Compound; Space group; System; Functional; Remark; Result; observed
CdZnSSe; Cm, #8; at 1 GPa; HSE06; -; calculated smallest direct gap 2.171 eV; Cd0.5Zn0.5S0.5Se0.5 (wurtzite, P63mc): band gap 2.43 eV (film, 300 K, optical transmission)
IrSbSe4; C2/m, #12; -; HSE06 + spin-orbit coupling; -; "undoped Seebeck coefficient (best conducting, 600 K) 436 μV/K; undoped Seebeck coefficient (best conducting, 900 K) 263 μV/K; undoped Seebeck coefficient (second, 600 K) -37 μV/K; undoped Seebeck coefficient (second, 900 K) -172 μV/K; undoped Seebeck coefficient (third, 600 K) -417 μV/K; undoped Seebeck coefficient (third, 900 K) 59 μV/K"; -
Rh3Ca2As4; Fmmm, #69; -; r2SCAN; -; "nearest neighbours (Rh–As) 2.44 Å; nearest neighbours (Ca–As) 3.11 Å"; -
Ca4GeP4; P42/nmc, #137; -; r2SCAN; -; "electron density of states mass 0.55 m_e; effective density of conduction states at 300 K 1e+19 per cm³; distance to the next conduction band 0.66 eV; hole mass 1.0 m_e; hole density of states mass 2.0 m_e; effective density of valence states at 300 K 7.2e+19 per cm³"; -
Sb2TeSe2; Pnma, #62; -; r²SCAN+D4; -; "density 5.86 g/cm³; energy above competing phases 24 meV/atom"; -
PtCrTaO6; P42nm; -; r²SCAN+U; -; "electron mass (in the ab plane) 0.88 m_e; electron mass (along c) 1.1 m_e"; -
Ga2NiLa2; C2/m, #12; -; r2SCAN; -; "shear modulus 14.3 GPa; Young's modulus 39.8 GPa; Poisson ratio 0.39; density 6.59 g/cm³; hydrostatic bulk modulus 58.1 GPa; universal anisotropy index 5.6"; -
CrMn4Se8; R-3m, #166; -; HSE06; -; calculated gap of one spin 1.78 eV; -
AuPt9Zr2; P4/mmm, #123; -; r2SCAN; -; "field gradient Vzz (Zr) -0.64 ×10²¹ V/m²; field gradient's asymmetry (Zr) 0.00; quadrupole coupling size (Zr) 2.74 MHz; highest NQR line (Zr) 0.821 MHz"; -
MnGe4SSe4; R3m, #160; -; PBEsol; not the ground state; formation energy -0.25 eV per atom; -
Na4Si2S5; P-1, #2; -; r2SCAN; -; r2SCAN gap without the coupling 3.67 eV; -
Al12Mn; Im-3, #204; at 20 GPa; LDA; -; density of states within about 0.4 eV of the Fermi level 0.237 states/eV per atom; -
Zn2HgRb2Cl6; P-1, #2; -; r²SCAN+rVV10; -; "electrons per atom (filled shells, Cl 3p) 5.7; band centre from the valence band top (filled shells, Cl 3p) -2.03 eV"; -
NiPdCo4; Amm2, #38; (010) surface plane, film 3.8 angstroms in thickness; EAM (force field); -; surface energy 2.11 J/m²; -
monolayer WSSe (Se side down) on Mo(100); -; -; r²SCAN+rVV10; -; "unrelaxed work of separation 1.521 J/m²; spacing 2.425 Å; work function of the contact 3.912 eV; change of vacuum level on adding the sheet 0.840 eV"; -
inverse spinel Fe2CuO4; Imma, #74; -; r²SCAN+U; -; "rms displacement along one axis at 0 K (Cu) 0.040 Å; rms displacement along one axis at 0 K (Fe) 0.039 Å; rms displacement along one axis at 0 K (O) 0.054 Å"; -
GaSb3N3As; P3m1, #156; -; PET-OMAD-S (machine-learned potential); -; lowest optical phonon at the zone centre (negative if imaginary) 37.24 cm⁻¹; -
glassy Ti-Te-O (cation ratio Ti:Te = 57:43); -; -; r²SCAN+rVV10; a learned potential made the glass; "Cahill-Pohl minimum thermal conductivity at 300 K 0.84 W/(m K); Cahill-Pohl minimum thermal conductivity at high temperature 0.92 W/(m K); longitudinal speed of sound 4.35 km/s; transverse speed of sound 2.48 km/s"; -
Ru2SrP2; I4/mmm, #139; -; r2SCAN; -; "thermal pressure at 300 K (a) 2.4 MPa/K; thermal pressure at 300 K (b) 2.4 MPa/K; thermal pressure at 300 K (c) 2.3 MPa/K"; -
IrSn2 on Ge (001); -; -; r2SCAN; -; interface energy 0.85 J/m²; -
CaAl2 on 3C-SiC (110); -; -; r2SCAN; -; interface energy 1.80 J/m²; -
orthorhombic FeP2 (001)/hexagonal MoSe2 (0001) heterostructure; -; -; r²SCAN+rVV10 with HSE06 band edges; -; "valence offset (film less substrate) -0.156 eV; conduction offset (film less substrate) 0.0573 eV"; -
Hf2CN4; P-3m1, #164; -; r2SCAN; -; "mean Bader charge (Hf) 2.48 e; mean Bader charge (C) 1.78 e; mean Bader charge (N) -1.68 e"; -
orthorhombic Te2SO7 (010)/hexagonal CdSe (10-10) junction; -; -; r²SCAN+rVV10; -; "work of separation 0.13 J/m²; shortest distance across 3.15 Å; interface dipole -0.20 eV"; -